Computed values

crystal, symmetry, system, theory, result, expt.
Pd3Se2, "Cmcm, orthorhombic", "Cl_Se defect (8-fold site), 1/12 substitution", hybrid DFT (HSE06), electronic density of states near the Fermi level (within about 0.4 eV) 0.434 states/eV per atom, -
WV2CN2, "Fmmm, orthorhombic", constrained to the CrV2CN2 lattice, DFT (r2SCAN), electronic density of states near the Fermi level (within about 0.4 eV) 0.682 states/eV per atom, -
Au5Cu3, "P4/mmm, tetragonal", "Ag_Cu defect (site 1 of 2), doped with 16.7% silver", DFT (LDA), electronic density of states near the Fermi level (within about 0.4 eV) 0.296 states/eV per atom, -
cubic ReO3, "Pm-3m, cubic", -, DFT-PBEsol, "electronic density of states near the Fermi level (within about 0.4 eV) 0.216 states/eV per atom; direction-averaged Drude plasma frequency 5.805 eV; product of resistivity and electron mean free path, averaged over directions 13.04 10⁻¹⁶ Ω m²", plasma energy = 5.5 eV
ScCuIn, "P63/mmc, hexagonal", "neutral V_Cu defect, supercell size: 36 atoms", DFT (r2SCAN), electronic density of states near the Fermi level (within about 0.4 eV) 0.651 states/eV per atom, -
MgIrLi2, Fmmm, -, WC, electronic density of states near the Fermi level (within about 0.4 eV) 0.431 states/eV per atom, -
Y2Sc2Se3S, "Pm, monoclinic", -, DFT-PBEsol, electronic density of states near the Fermi level (within about 0.4 eV) 0.381 states/eV per atom; modulus of rigidity (Hill average) 54.63 GPa; Young's modulus E in the Hill approximation 136.7 GPa; highest Γ-point phonon frequency of the simulation cell 334.7 cm-1; ΔH_mix relative to YScSe2 (R3m) and YScS2 (R3m) -16.75 meV atom⁻¹; Poisson's ratio (Voigt–Reuss–Hill average) 0.251, -
La4BiSe2S, "Fmmm, orthorhombic", -, DFT-PBEsol, electronic density of states near the Fermi level (within about 0.4 eV) 0.548 states/eV per atom, -